First-principles data

formula & space group & case & functional & remark & result & observed \\
\hline
La$_2$Ag$_3$Ga & Cm, No. 8 & - & r²SCAN+SOC & - & volume per atom 24.0 Å^3/atom & - \\
Eu$_5$Cd$_2$Sb$_5$O & Cmcm, No. 63 & - & r²SCAN+rVV10 & - & local magnetic moment on O -0.11 μB & - \\
Tl$_3$PmSb$_2$S$_6$ & C2/m, No. 12 & - & r²SCAN+rVV10 shifted to the HSE06 gap & - & refractive index at 589 nm for light polarized at 34° to a 4.26; n$_b$(589 nm) 4.32; 589 nm refractive index for polarization 17° off the c-axis 4.39 & - \\
Ca$_4$InGe & C2/c, No. 15 & - & DFT (r2SCAN) & - & density of states at the Fermi energy 0.22 per eV per atom & - \\
C10H18O4 & P-1 & - & r²SCAN+rVV10 & - & volume per atom 7.9 Å^3/atom & volume = 8.49 Å³/atom (90 K, diffraction) \\
SrYCd$_4$ & I$\bar{4}$m2, No. 119 & - & SevenNet-0 (machine-learned potential) & - & wavenumber of the lowest-lying optical phonon at the Brillouin zone centre (negative if imaginary) 18.80 cm^-1 & - \\
GaSiSe3 & C2/m & - & r²SCAN+rVV10 & - & ΔE(VB1–VB2) 0.14 eV & - \\
hexagonal TaSi$_2$(10$\bar{1}$0) deposited on orthorhombic Ba$_2$ZnAs$_2$(010) & - & - & r²SCAN+rVV10 & this method failed a lab check: work of separation & separation work 1.26 J m-2 & - \\
CaCu$_2$O$_4$ & I4$_1$/a, No. 88 & missing Cu atom & r²SCAN with HSE06 band edges & further charges may be stable & unpaired-electron count n$_{unp}$ at a net charge of +2 1; unpaired-electron count n$_{unp}$ at a net charge of +1 0.00; unpaired-electron count n$_{unp}$ at a net charge of -1 0.00 & - \\
Li$_3$AuZnGaAs$_3$ & C222$_1$, No. 20 & (311) slab & DFT (r2SCAN) & - & surface formation energy 0.48 J m-2 & - \\
Ca2PtSi2 & C2/m & - & DFT (r2SCAN) & - & ε$_2$^inter(3 eV) 13; ε$_2$^inter(5 eV) 6.1 & - \\
BaSrNCl & R3m, No. 160 & neutral interstitial O, supercell size: 28 atoms & r²SCAN+D3(BJ) & - & calculated largest energy gap near the Fermi level 1.705 eV; calculated HOMO-LUMO gap 1.705 eV & - \\